{"compound": "ZnF2", "space_group": "C2/m", "method": "r²SCAN", "magnetic moment [μB/atom]": 0.0}
{"compound": "Bi2Hg3Se2Cl8", "space_group": "C2/m, monoclinic", "method": "r²SCAN", "ρ [g cm⁻³]": 5.73, "energy relative to competing phases [meV/atom]": -23, "cohesive energy Ec [eV per atom]": 2.33}
{"compound": "zincblende boron phosphide", "system": "uniaxial [111] strain of -1.2%", "method": "GGA-PBEsol", "mean atomic volume [Å³ per atom]": 11, "measured": "unstrained BP (F-43m): volume 11.68 Å³/atom (diffraction)"}
{"compound": "LaTeBr", "space_group": "Pmmn", "method": "r²SCAN", "clamped-ion dielectric permittivity ε(∞)": 5.17}
{"compound": "NbNi4Ga3", "space_group": "Im-3m, cubic", "method": "r²SCAN", "bulk modulus [GPa]": 183}
{"compound": "zincite (zinc oxide)", "system": "+1.2% isotropic strain within the (0001) plane", "method": "Tersoff (force field)", "energy difference ΔE with respect to the unstrained lattice [meV/atom]": 2.334, "average of the two in-plane principal stresses (tension taken as positive) [GPa]": 2.648}
{"compound": "La3CuSnS7", "space_group": "P63, hexagonal", "method": "r²SCAN", "ρ [g cm⁻³]": 4.69, "energy relative to competing phases [meV/atom]": 177, "cohesive energy Ec [eV per atom]": 4.92, "DOS(EF) [per eV per atom]": 0.33, "measured": "density 4.922 g/cm³ (hexagonal, calculated from X-ray cell)"}
{"compound": "B2 cobalt aluminide", "method": "GGA-PBEsol", "dimensionless electron–phonon coupling λel-ph": 0.064, "electron MFP at 300 K [nm]": 63.92}
{"compound": "Cu3Au", "space_group": "Fm-3m", "method": "GGA-PBEsol", "calculated energy band gap [eV]": 0.0, "measured": "Cu3Au (phase not stated): band gap 0 eV (metallic, no gap)"}
{"compound": "RbTlI6", "space_group": "Pmn21", "method": "r²SCANh", "calculated energy band gap [eV]": 2.5}
{"compound": "tetragonal platinum(II) sulfide", "system": "8 GPa", "method": "GGA-PBEsol", "lowest zone-center optical phonon frequency (negative if imaginary) [cm^-1]": 108.5}
{"compound": "YGaN2", "space_group": "P3m1", "method": "GGA-PBEsol", "remark": "doubtful", "average high-frequency dielectric constant": 7.356, "orientationally averaged refractive index in the long-wavelength limit": 2.712}
{"compound": "reidite (zirconium silicate)", "space_group": "I41/a, tetragonal", "method": "GGA-PBE", "formation energy per atom [eV per atom]": -3.0, "measured": "ZrSiO4 (zircon, I41/amd): formation enthalpy -2033.4 kJ/mol, or -3.5125 eV/atom (298 K)"}
{"compound": "CrVO3", "space_group": "R32, rhombohedral", "system": "start: r²SCAN", "method": "G0W0@r²SCAN", "CBM spin splitting (G0W0, r²SCAN starting point) [eV]": 0.00, "quasiparticle spin splitting of the VB edge in r²SCAN-based G_0W_0 [eV]": 0.00}
{"compound": "YReB2", "space_group": "Pnma, orthorhombic", "method": "r²SCAN", "magnetic moment [μB/atom]": 0.0}
{"compound": "IrPd", "space_group": "R-3m, rhombohedral", "method": "GGA-PBE", "mean atomic volume [Å³ per atom]": 15}